Simulation summary

PBEsol+DMFT predicts that HfNi6Ge6 (space group P6/mmm) has a Sommerfeld parameter γ of 22.48 mJ/(mol K²).
PBEsol+DMFT gives Fe$_2$CuAlC (space group P4/mmm) a Sommerfeld parameter γ of 25.820 mJ/(mol K²).
PBEsol+DMFT gives the (10-10) surface of LaNi2Ga (space group P63/mmc) (7.2 Å film) a Sommerfeld parameter γ of 12.436 mJ/(mol K²).
PBEsol+DMFT predicts that TaMoC$_2$ (space group P-6m2) has a Sommerfeld parameter γ of 5.232 mJ/(mol K²).
PBEsol+DMFT predicts that SrTiB$_4$ (space group Cmmm) (remark: doubtful: the k-mesh, or the interpolation on it, may be too coarse) has a Sommerfeld parameter γ of 5.556 mJ/(mol K²).
PBEsol+DMFT gives Nb$_2$Si (space group I4/mcm) (on the lattice of Zr2Si) a Sommerfeld parameter γ of 5.163 mJ/(mol K²).
PBEsol+DMFT gives LaCoGa2Bi (space group P4/mmm) a Sommerfeld parameter γ of 11.990 mJ/(mol K²).
PBEsol+DMFT predicts that V$_5$RuFe$_4$ (space group P4/mmm) has a Sommerfeld parameter γ of 96.01 mJ/(mol K²).
PBEsol+DMFT gives C49 TiSi$_2$ (space group Cmcm) (+2% biaxial strain in the (100) plane, other dimensions held) a Sommerfeld parameter γ of 1.899 mJ/(mol K²). As measured, unstrained TiSi2 (face-centred orthorhombic, Fddd) has a Sommerfeld coefficient of 3.36 mJ/(mol K²) (single crystal, low-temperature heat capacity).
PBEsol+DMFT predicts that Co$_2$TiAl (space group P4/mmm) has a Sommerfeld parameter γ of 15.312 mJ/(mol K²).
PBEsol+DMFT gives TiNi$_3$ (space group Fmmm) a Sommerfeld parameter γ of 8.468 mJ/(mol K²).
PBEsol+DMFT predicts that Cu$_6$ZnO$_8$ (space group Fm-3m) (-1% uniaxial strain along [111]) has a Sommerfeld parameter γ of 48.80 mJ/(mol K²).
PBEsol+DMFT gives Ti$_8$Cr (space group I4/mmm) a Sommerfeld parameter γ of 51.561 mJ/(mol K²).
PBEsol+DMFT predicts that ScZrCo$_2$ (space group Cmmm) has a Sommerfeld parameter γ of 16.308 mJ/(mol K²).
PBEsol+DMFT gives NbAs (space group I41md) (+5.4% shear strain between [100] and [001]) a Sommerfeld parameter γ of 0.304 mJ/(mol K²). When NbAs (I41md) is measured, the Sommerfeld coefficient is 0.09 mJ/(mol K²) (below 7 K, by thermal relaxation calorimetry, on three single crystals together).
PBEsol+DMFT gives AuNiSn4 (space group I-4m2) a Sommerfeld parameter γ of 7.758 mJ/(mol K²).